DFT results

In experiments on NaCrS2 (O3-type layered, rhombohedral, R-3m), the ordered moment is 3 μB (for Cr, quoted experimental value). When trigonal sodium chromium disulfide (P-3m1, #164) is calculated with r2SCAN+SOC, the largest local spin magnetic moment μ_spin is 3.065 μB and the maximum absolute site-resolved orbital moment m_orb is 0.017 μB.